The ionization potential of In is 558 kJ/mol. In the gas phase, Po has an ionization potential of 812 kJ/mol as a free atom.